HfSe3 (P21/m), evaluated at temperature T = 600 K by r²SCAN+rVV10 => frequency below which phonons contribute 50% of κ_L 40 cm^-1, frequency below which phonons contribute 90% of κ_L 97 cm^-1
BaO2Zn (Cmcm) by r2SCAN meta-GGA => Zn–O nearest-neighbor distance 1.97 Å, Ba–O nearest-neighbor distance 2.75 Å
C3H2F6O4S2 (P21) by rVV10 => volume per atom 12.4 Å^3/atom; vs measured: volume = 13.13 Å³/atom (294 K, diffraction)
FrS8Y5 (C2/m) by r²SCAN+rVV10 => formation energy relative to the convex hull 4 meV per atom, ρ 4.04 g/cm3, formation energy with SOC -2.339 eV per atom
Au3Pr3Sb4 (I-43d), evaluated at temperature T = 300 K by r²SCAN+rVV10 => cubic anharmonicity of the forces at classical thermal amplitudes as a percentage of the harmonic term 19, four-phonon scattering as a percentage of all scattering of heat-carrying phonons 4, percentage of κ_lat carried by phonon coherences 8
CuHf3 (P4/mmm) by r2SCAN meta-GGA => plasma frequency ω_p 2.97 eV, Fermi velocity v_F (rms) 3.18 ×10⁵ m/s, ρλ 19.6 ×10⁻¹⁶ Ω m², minimum plasma frequency 2.33 eV, highest plasma frequency ω_p in any direction 3.25 eV, resistivity–mean free path product along the best axis 16.2 ×10⁻¹⁶ Ω m²
CO3Rb2 (P21/c), holes by HSE06 + SOC (remark: The holes are so heavy that they may hop rather than move in bands, which the calculation assumes) => Seebeck coefficient S at T = 300 K and doping concentration 1e+18 cm⁻³ 779 μV/K, Seebeck coefficient S at T = 300 K and doping concentration 1e+19 cm⁻³ 580 μV/K, Seebeck coefficient S at T = 300 K and doping concentration 1e+20 cm⁻³ 382 μV/K, Seebeck coefficient S at T = 300 K and doping concentration 1e+21 cm⁻³ 182 μV/K
rock salt PY (Fm-3m) by r2SCAN meta-GGA => electron–phonon coupling constant λ 0.10, relative contribution of the three lowest phonon branches to λ 9 %, SC transition temperature (Tc) 0.00 K, T_c (anisotropic) 0.00 K, phonon-enhanced Sommerfeld coefficient 0.37 mJ/(K² mol of formula units), spin-summed density of states at the Fermi energy 0.07 per eV per atom
S4Se2Sn2Ta (P1), neutral point defect V(Sn) (next to 3 S and 3 Se), 36 atoms/cell by DFT-LDA => density of states N(E) averaged over approximately E_F ± 0.4 eV 0.240 states/eV per atom
Y4RuCu2In (R-3m) by r2SCAN meta-GGA => average partial charge on yttrium by Bader partitioning 1.50 e, average partial charge on ruthenium by Bader partitioning -2.28 e, average partial charge on copper by Bader partitioning -1.14 e, average partial charge on indium by Bader partitioning -1.45 e
film of HfTe3(001) on GaAs(110) by r²SCAN+rVV10 with HSE06 band edges (remark: this method failed a lab check: a barrier's change between two metals on one substrate) => n-type barrier height 1.29 eV, p-type barrier height 0.0110 eV
Al2Ca5Sb6 (Pbam), electrons by HSE06 + SOC => Seebeck coefficient S at T = 600 K and doping concentration 1e+18 cm⁻³ -425 μV/K, Seebeck coefficient S at T = 600 K and doping concentration 1e+19 cm⁻³ -349 μV/K, Seebeck coefficient S at T = 600 K and doping concentration 1e+20 cm⁻³ -160 μV/K, Seebeck coefficient S at T = 600 K and doping concentration 1e+21 cm⁻³ -27 μV/K
FIrO2 (Cc) by r2SCAN meta-GGA => V_zz(F) 17.4 ×10²¹ V/m², EFG asymmetry (F) 0.38
LiS6Ti3 (P-3m1) by r²SCAN+rVV10 => lattice vibrational free energy at 50 K 45 meV per atom, lattice vibrational free energy at 100 K 43 meV per atom, lattice vibrational free energy at 200 K 31 meV per atom, lattice vibrational free energy at 298 K 10 meV per atom, lattice vibrational free energy at 600 K -95 meV per atom, lattice vibrational free energy at 1000 K -294 meV per atom
BaRhSb (P21/c) by r²SCAN+rVV10 => CIELAB lightness L* 72, color coordinate a* -1, yellowness (b*) 5, chroma (C*_ab) 5
In2MgSn6 (C2/m) by r2SCAN meta-GGA => V_zz(Mg) 3.57 ×10²¹ V/m², EFG asymmetry (Mg) 0.03, Mg quadrupolar coupling magnitude 17.2 MHz, highest zero-field quadrupole resonance frequency of the Mg nuclei 5.15 MHz, V_zz(In) -7.23 ×10²¹ V/m², EFG asymmetry (In) 0.01